{"formula": "K3B6O10Br", "sg": "R3m", "case": "on the r2SCAN structure", "xc": "PBEsol-1/2", "calculated band gap [eV]": 7.72}
{"formula": "Fm-3m LiF(100) on R-3m SrCN2(01-12)", "xc": "r²SCAN+rVV10 with HSE06 band edges", "valence offset (film less substrate) [eV]": -4.37, "conduction offset (film less substrate) [eV]": 3.07}
{"formula": "A15 Nb₃Au", "case": "under uniaxial strain of +0.75% in the [001] direction", "xc": "PET-OMat-S (machine-learned potential)", "volume [Å³ per atom]": 18.1, "lab value": "unstrained Nb3Au (Pm-3n): volume 17.66 Å³/atom (diffraction)"}
{"formula": "KAc(CN₂)₂", "sg": "#97", "xc": "r²SCAN", "electron density of states mass [m_e]": 1.4, "effective density of conduction states at 300 K [per cm³]": 4e+19, "distance to the next conduction band [eV]": 0.84, "hole mass [m_e]": 1.6, "hole density of states mass [m_e]": 4.7, "effective density of valence states at 300 K [per cm³]": 2.5e+20}
{"formula": "La₃Ni₂As₂N₃", "sg": "#139", "xc": "r²SCAN", "states at the Fermi level [per eV per atom]": 0.36}
{"formula": "TiCr2Al", "sg": "Fm-3m", "case": "j: 0.35, double counting: fixed, bands: r2scan, kelvin: 600", "xc": "r²SCAN+DMFT at 600 K with J = 0.35 eV and a fixed double counting", "magnetic ions' share of the states at the poorer edge of the gap by DMFT, taken as 0 if there is no gap or a wide band sets it [%]": 0.00}
{"formula": "CaLa2Mg3", "sg": "P4/mmm", "case": "dilute Si solute", "xc": "r²SCAN", "remark": "it replaces Mg; with a chemical potential of -0.23 eV for the replaced atom", "heat of solution from its element [eV]": -1.11}
{"formula": "MgNi2Cl6", "sg": "C2/m", "xc": "r²SCAN+U+rVV10", "formation energy [eV per atom]": -1.41}